DFT results

According to r2SCAN+rVV10, CsK2Ag3Bi2 (No. 166) has a mass density of 6.03 g/cm3, a decomposition energy (negative if stable) of -3 meV per atom and a crystal binding energy relative to isolated atoms of 2.49 eV/atom. At the DFT (r2SCAN) level, AlB2-type UB2 shows a shear modulus of elasticity of 213.7 GPa and a Young's modulus of elasticity of 476 GPa. Experiment gives UB2 (P6/mmm) a shear modulus of 145.5 GPa (polycrystal, resonant ultrasound) and a Young's modulus of 316.3 GPa (polycrystal, resonant ultrasound). At the hybrid DFT (HSE06) level, PbS (I41/amd) shows a calculated E_g (direct) of 1.79 eV. Experimentally, PbS (rocksalt, Fm-3m) has a smallest direct gap of 0.41 eV (300 K, direct). At the G0W0 from r2SCAN level, Li2GeTe2 (Pmn21) (start: r²SCAN) shows a smallest direct quasiparticle gap from G0W0 on top of r2SCAN of 1.37 eV and an offset of the smallest direct gap above the band gap in G0W0 starting from r2SCAN of 0.05 eV. According to r2SCAN+U, KV2O4 (No. 11) (remark: the magnetic order is undecided) has a highest magnetic moment on any atom of 1.40 μB, a magnetic polarization J of 0.37 T and an energy of the lowest non-ferromagnetic order relative to the ferromagnetic state of 0.0 meV per magnetic atom. According to r2SCAN+rVV10, ThSnBr6 (No. 174) has a net spin moment of 0.00 μB per atom. According to DFT (r2SCAN), Ti3IrBe3Si2 (P-62m) has a mass density of 6.00 g/cm3, a crystal binding energy relative to isolated atoms of 5.29 eV/atom and a total density of states (TDOS) at E_F of 0.35 per eV per atom. According to r2SCAN+rVV10 with independent particles and HSE06's gap, RbBrCl4 (No. 12) has a high-frequency dielectric constant ε_∞ in the independent-particle approximation of 3.71, an Abbe value of 13.3, a polarization-dependent absorption edge shift of 3.77 eV and an optical absorption coefficient α at 589 nm of 0.00 per μm.